First-principles data

Calculations on Ni (Fm-3m) with DFT (r2SCAN) yield an atomic volume of 10.5 A^3/atom. In the lab, Ni (Fm-3m) shows a volume of 10.94 Å³/atom (293 K, diffraction).
With r2SCAN+rVV10 shifted to the HSE06 gap, we obtain for PuI4 (P-1) a computed excess of the optical onset over the energy gap of 0.16 eV, a direct absorption onset at α = 10 μm⁻¹ of 0.80 eV, an optical absorption coefficient for vertical transitions at a wavelength of 589 nm of 7.8 per μm and a photovoltaic efficiency limit of a 0.5 μm film from direct optical transitions of 5.9 %.
With DFT (r2SCAN), we obtain for PbPt₆Ta (Amm2) (+1% biaxial strain in the (100) plane) a largest Pt–ligand distance in the first coordination shell of 3.168 Å and an ε_⊥ (normal to the (100) plane) of -1.166 %.
With HSE06+SOC, we obtain for GeHgTe₄Tl₂ (I4̄2m) an undoped Seebeck coefficient at room temperature of -324 uV/K, an undoped Seebeck coefficient at 600 K of -205 uV/K and an undoped Seebeck coefficient at 900 K of -170 uV/K.
With DFT (r2SCAN), we obtain for NbPd₆Zn (P4/mmm) a plasma frequency ω_p of 3.28 eV, a square root of the mean-square Fermi velocity of 4.00 ×10⁵ m/s, a resistivity–mean free path product (ρλ) of 21.1 ×10⁻¹⁶ Ω m², a minimum plasma energy ħω_p of 2.38 eV, a highest plasma frequency ω_p in any direction of 3.64 eV and a resistivity–mean free path product along the best axis of 18.4 ×10⁻¹⁶ Ω m².
With r2SCAN+rVV10, we obtain for ClDyO₃Ti (C2/m) an atomic volume of 14.7 A^3/atom.
Calculations on Ge₂Rh₃Zr (Pmc2₁) with DFT (r2SCAN) yield an E_form of -0.73 eV per atom.
With PET-OMAD-S (machine-learned potential), we obtain for C₂Ge₅Pb₃Si₄ (R3m) an atomic volume of 21.5 A^3/atom.
Calculations on PtRh₃Y₂ (R3̄m) with DFT (r2SCAN) yield a nearest-neighbour Rh–Rh distance of 2.66 Å, a Rh–Pt nearest-neighbor distance of 2.67 Å and an Y–Rh nearest-neighbor distance of 3.12 Å.
Calculations on the (010) BO₃Sc surface (C2/c) with DFT (r2SCAN) yield a surface energy γ of 0.90 J/m².
With MS1, we obtain for HfO₈Si₂Th (I4̄m2) a harmonic mean of the directional hole effective masses of 1.223 m_e and a mixing energy relative to ThSiO₄ and HfSiO₄ in the I41/amd structure of 68.20 meV atom⁻¹.
With DD-PBE0, we obtain for PbMg3SSe3 (Pmm2) a computed lowest direct band-gap energy E_dir of 2.721 eV.
With HISS, we obtain for K2TeS2 (Cmc21) (remark: without LO-TO splitting) a maximum zone-center phonon frequency (no LO-TO splitting) of 375 1/cm.
Calculations on Br₃FPd (C2/m) with DFT (r2SCAN) yield an average Bader charge of Pd of 0.84 e, an average Bader charge of Br of -0.07 e and an average Bader charge of F of -0.61 e.
Calculations on ordered Rb₂Sn₀.₅Si₀.₅Te₃ (P1) with r2SCAN+rVV10 yield an energy above hull (E_hull) of 18 meV atom⁻¹, a cohesive energy E_c of 3.03 eV per atom, a crystal density of 4.20 g/cm³ and a DFT+SOC formation energy of -0.804 eV per atom.
Calculations on S₂TlY (R3̄m) (carriers: holes) with PBEsol, with HSE06's band energies yield a full-matrix-element hole mobility along the axis where it is largest of 110 cm² V⁻¹ s⁻¹, a μ_h ⊥ c (tetragonal, trigonal or hexagonal) of 62 cm² V⁻¹ s⁻¹, a c-axis hole mobility (tetragonal, trigonal or hexagonal crystal) of 110 cm² V⁻¹ s⁻¹, a hole weighted mobility μ_w (mobility × DOS mass^(3/2)) of 19 cm² V⁻¹ s⁻¹, a momentum scattering time of holes of 16 fs and a thermopower magnitude at a hole density of 10¹⁸ cm⁻³ from the same model of 340 uV/K.
Calculations on La₂LuSi₂ (P4/mbm) with DFT (r2SCAN) yield an optical dielectric constant (real part, 633 nm) of 5.1 and an Im(ε) at 633 nm of 17.
Calculations on CuNi₃P₄Sr₂ (P4̄m2) with DFT (r2SCAN) yield an E_form of -0.78 eV per atom.
With r2SCAN+U, we obtain for Ca4MnF10 (R-3m) a total magnetic moment per atom of 0.00 μB/atom.
With r2SCAN+rVV10, we obtain for In₃₂PtSb₃₁ (Cm) a crystal density of 5.76 g/cm³, a decomposition energy ΔE_d (compound minus competing phases) of 36 meV atom⁻¹, a cohesive energy E_c of 2.96 eV per atom and a total density of states (TDOS) at E_F of 0.07 per eV per atom.
Calculations on Ca2ZnO3 (Cmc21) (at 600 K) with DFT (r2SCAN) yield an intragrain lattice thermal conductivity along a for a grain size of 100 nm of 3.0 W/(m·K), a b-axis lattice thermal conductivity of a single 100 nm grain of 3.3 W/(m·K) and a grain-interior phonon thermal conductivity parallel to c at 100 nm grain size of 6.5 W/(m·K).
Calculations on Co₃Cu₃S₈ (R3̄m) with DFT (r2SCAN) yield an unscreened free-carrier plasma energy ħω_p of 2.44 eV, an unscreened plasma energy (minimum over polarisation directions) of 2.33 eV, a lowest-energy plasmon of 21.51 eV, an opaque-surface solar absorptance α_sol of 55 %, a fraction of daylight transmitted by a 10-nm-thick film of 28 % and a hyperbolic spectral bandwidth Δ(ħω) of 0.00 eV.
Calculations on Nᵢ× in ordered Zr₀.₅Ti₀.₅VSi₄ (P1) (36-atom cell) with DFT (r2SCAN) yield a largest host-atom relaxation distance of 0.297 Å.
Calculations on FePO₄·H₂O (C2/c) with r2SCAN+U yield an isochoric specific heat capacity (298 K) of 0.737 J/g·K.
Calculations on the (100) surface of Ca12Ga8Al3Si12AsN36 (P1) with DFT (r2SCAN) yield a surface energy γ of 1.71 J/m².
With DFT (r2SCAN), we obtain for the (103) Co₂Ge₂Nd surface (I4/mmm) a surface energy γ of 1.24 J/m².
Calculations on GePdSc₂ (Fm3̄m) with DFT (r2SCAN) yield a DOS at the Fermi level of 0.53 per eV per atom.
Calculations on BGaLi₂O₄ (I4̄) with DFT (PBEsol) (remark: without LO-TO splitting) yield a maximum zone-center phonon frequency (no LO-TO splitting) of 870 1/cm.
Calculations on Ba₃LiO₂₁Ta₃Ti₅ (Cmc2₁) with DFT (r2SCAN) yield an E_form of -3.30 eV per atom.
With r2SCAN+D3(BJ), we obtain for Kr (Im-3m) a computed lowest direct band-gap energy E_dir of 8.040 eV. Experiment gives Kr (solid, Fm-3m) a band gap of 11.62 eV (4.2 K, exciton absorption series limit).
Calculations on NaSr3FeO6 (R-3c) with hybrid DFT (HSE06) yield a computed energy gap of 2.66 eV.
With DD-RSH-CAM, we obtain for a vanadium self-interstitial in tetragonal LaO₄V a (+3/+4) thermodynamic transition level above the valence band edge of 2.29 eV, a (+3/+4) thermodynamic transition level below the conduction band edge of 3.97 eV, a (+2/+3) thermodynamic transition level above the valence band edge of 2.78 eV and a (+2/+3) thermodynamic transition level below the conduction band edge of 3.47 eV.